Calculated properties

Compound, Space group, System, Functional, Remark, Result, observed
VNi, "P4/nmm, No. 129", -, PET-OMat-S (machine-learned potential), -, C44 97.83 GPa; Poisson's ratio from the Hill-averaged bulk and shear moduli 0.350, -
cubic tungstic oxide, -, -, DFT (PBEsol), -, lowest zone-center optical phonon frequency (negative if imaginary) -249.3 cm⁻¹, -
NbCo7, "Fm-3m, No. 225", "neutral Co-on-Nb antisite, 32-site supercell, μ_Nb at the Nb-rich limit", DFT-LDA, doubtful: it includes the strain energy of another functional's geometry, defect formation enthalpy ΔHf 0.7 eV, -
BaSr2CaSnSeS4, P1, -, TASK, -, calculated TASK band gap indirectness (E_dir − Eg) 0.02 eV, -
ordered Cd0.8Zn0.2Te, "R3m, No. 160", -, HSE06 hybrid DFT, -, calculated lowest direct band-gap energy E_dir 1.556 eV, "Cd0.8Zn0.2Te (alloy, F-43m): band gap 1.57 eV (300 K, optical transmission cut-on)"
In6GaAlSb8, R3m, -, DFT (PBEsol), -, modulus of rigidity (Hill average) 22.01 GPa; Young's modulus (Voigt–Reuss–Hill average) 56.69 GPa; C11 77.29 GPa; C12 30.26 GPa; C13 25.44 GPa; C33 84.13 GPa, -
ZnO, F-43m, "N on O's site, in the growth that favours it most", r2SCAN with HSE06 band edges, further charges may be stable, charge-state 0 formation energy (EF at the VB maximum) 2.32 eV; charge-state -1 formation energy (EF at the VB maximum) 4.01 eV, -
Ni8Mg, "I4/mmm, No. 139", fixed Ni8Al cell, r2SCAN meta-GGA, -, magnetic moment per atom 0.5 Bohr magnetons per atom, -
yttrium orthoscandate, "Pnma, No. 62", -, r2SCAN meta-GGA, -, EST(h⁺) 0.468 eV; position of the hole polaron level relative to the valence band edge 1.83 eV, -
GeNb3S6, "P63/mcm, No. 193", mobile holes (h⁺), HSE06 + SOC, -, Seebeck coefficient α for a doping density of 1e+18/cm³ at 900 K 31 μV K⁻¹; Seebeck coefficient α for a doping density of 1e+19/cm³ at 900 K 31 μV K⁻¹; Seebeck coefficient α for a doping density of 1e+20/cm³ at 900 K 30 μV K⁻¹; Seebeck coefficient α for a doping density of 1e+21/cm³ at 900 K 25 μV K⁻¹, -
Sn(101)/1L-TiS3 contact, -, -, r2SCAN+rVV10, -, energy per unit area to separate the interface into unrelaxed slabs 0.436 J m⁻²; vertical distance between the monolayer and the surface 3.031 Å; work function Φ of the contact 4.233 eV; vacuum level change (sheet-covered minus bare surface) 0.731 eV, -
Sr3Al2Sn2, Immm, "(100) surface, 11.1 Å film", r2SCAN meta-GGA, -, electron work function 3.6 eV, -
Pd8Al2Se, C2/m, -, r2SCAN meta-GGA, -, electric field gradient (EFG) Vzz at aluminum nuclei 0.37 ×10²¹ V/m²; asymmetry parameter of the electric field gradient at Al 0.88; abs(CQ) for Al 1.30 MHz; highest Al NQR frequency 0.350 MHz; electric field gradient (EFG) Vzz at selenium nuclei 3.22 ×10²¹ V/m²; asymmetry parameter of the electric field gradient at Se 0.79, -
CuNi2CrO6, "P-1, No. 2", -, r2SCAN+U, the magnetic order is undecided, magnetic moment per atom 0.1 Bohr magnetons per atom, -
HoSI, "Pmmn, No. 59", "free-standing 2D crystal, 1-layer", r2SCAN+D3(BJ), -, cleaving energy 0.3 J m⁻², -
ordered CaMg1.5Zn0.5, "R-3m, No. 166", -, r2SCAN meta-GGA, -, a-axis length 6.064 Å; c lattice constant 14.63 Å, -
lutetium stannate, "Fd-3m, No. 227", substitutional Ce on the Lu site, r2SCAN with HSE06 band edges, further charges may be stable, trap level Et − Ev (+1/0) 2.79 eV; trap depth Ec − Et (+1/0) 1.63 eV, -
Nb3W2S10, P-3m1, pH: 7, "a Pourbaix diagram (r2SCAN, with tabulated energies of ions and oxides)", -, "Gibbs free energy relative to the stable Pourbaix phases at 1.23 V and pH 7 6.25 eV atom⁻¹; fraction of non-O, non-H atoms dissolved or released as gas at pH 7 and 1.23 V 80 %", -
Rh5IrS8, "F-43m, No. 216", -, r2SCAN meta-GGA, -, interband part of Im ε(ω) at a photon energy of 0.5 eV 47; interband part of Im ε(ω) at a photon energy of 0.75 eV 22; interband part of Im ε(ω) at a photon energy of 1 eV 7.3; interband part of Im ε(ω) at a photon energy of 1.25 eV 4.6; interband part of Im ε(ω) at a photon energy of 1.5 eV 6.2; interband part of Im ε(ω) at a photon energy of 2 eV 19, -
SnSi2O5(010) slab, "Pnna, No. 52", -, r2SCAN meta-GGA, -, surface ionization potential (IP) 5.1 eV, -
RhPSe, P213, holes, r2SCAN + SOC, "The undoped crystal's own electrons and holes change the coefficient by 10 μV/K or more up to 10¹⁸ per cm³ at 900 K, and the second set's often at heavier doping and lower temperature too. Those values hang on the gap, and on giving electrons and holes the same relaxation time. r2SCAN usually makes a gap too narrow. HSE06 gives these bands a gap of 1.79 eV", Seebeck coefficient α for a doping density of 1e+18/cm³ at 900 K 714 μV K⁻¹; Seebeck coefficient α for a doping density of 1e+19/cm³ at 900 K 537 μV K⁻¹; Seebeck coefficient α for a doping density of 1e+20/cm³ at 900 K 340 μV K⁻¹; Seebeck coefficient α for a doping density of 1e+21/cm³ at 900 K 160 μV K⁻¹, -
YAu7Zn5, "Imm2, No. 44", -, r2SCAN meta-GGA, -, average Bader volume of Y 14.9 Å3; average Bader volume of Au 21.0 Å3; average Bader volume of Zn 11.8 Å3, -
Pr2Re3B6, "C2/c, No. 15", -, r2SCAN meta-GGA, -, interband part of Im ε(ω) at a photon energy of 0.5 eV 38; interband part of Im ε(ω) at a photon energy of 0.75 eV 30; interband part of Im ε(ω) at a photon energy of 1 eV 24; interband part of Im ε(ω) at a photon energy of 1.25 eV 20; interband part of Im ε(ω) at a photon energy of 1.5 eV 21; interband part of Im ε(ω) at a photon energy of 2 eV 21, -
Ga2B2P3Sb, "R3m, No. 160", -, DFT (PBEsol), -, cell volume per atom 17 Å^3/atom, -